Computed values

Zr₂IrGa₂ in #128; r2SCAN; formation enthalpy: -0.83 eV per atom
Cu₃TaTe₃Se in #160; r2SCAN+rVV10; formation enthalpy: -0.36 eV per atom
Ba₃MnNb₂O₉ in #164; r2SCAN+U; maximum sphere-projected spin moment: 4.23 Bohr magnetons [expt.: ordered moment = 4.91 μB (for Mn, 1.5 K, neutron powder diffraction)]
Sn3Ir on amorphous SiO2; r2SCAN (remark: a learned potential made the glass); EWF: 4.270 eV; Φm,vac (separated metal slab): 4.311 eV; unrelaxed Wad: 0.082 J m-2
Rb₃AuSn₄ in #59; r2SCAN; K0: 16 GPa
La6GeSb2Se3 in C2/m; r2SCAN+rVV10; hyperbolic window width: 0.00 eV; average interband ε₂ between 800 and 2500 nm: 2.9
HgAs2Cl6 in C2/c; r2SCAN+rVV10; N(EF): 0.20 per eV per atom
TiRuAuPt in #47; r2SCAN (remark: doubtful); λ: 0.368; electron mean free path at 300 K: 5.256 nm
Mg(BF₄)₂ in #12; r2SCAN+rVV10; K0: 25 GPa
linnaeite (Co₃S₄); PBE+D3 (remark: D3 may have made this false); formation enthalpy: -0.55 eV per atom [expt.: formation enthalpy = -347.5 kJ/mol (linnaeite, 298 K)]
Sr₃Mg₂Ag₂As₄ in #164; WC (remark: doubtful: the gap is so narrow that the bands may be crossed or inverted); calculated lowest direct band-gap energy E_dir: 0.137 eV
FeCo₂Ni in #119; r2SCAN; local magnetic moment on Fe: 2.94 Bohr magnetons; local magnetic moment on Ni: 0.67 Bohr magnetons
Sc₃TiO₂N₂ in #123; r2SCAN; shear modulus G: 154 GPa; Young's modulus of elasticity: 371 GPa
Cr₆CoRh in #115; r2SCAN (remark: doubtful: it includes the strain energy of another functional's geometry); formation enthalpy: 0.27 eV per atom
KCuFeCl5 in C2/c; r2SCAN with spin–orbit coupling; spin magnetization: 0.30 T
Li₂CaNiH₈ in #164; r2SCAN; energy above the convex hull: 50 meV/atom; cohesive energy Ec: 2.72 eV per atom; volumetric mass density: 1.98 g/cm^3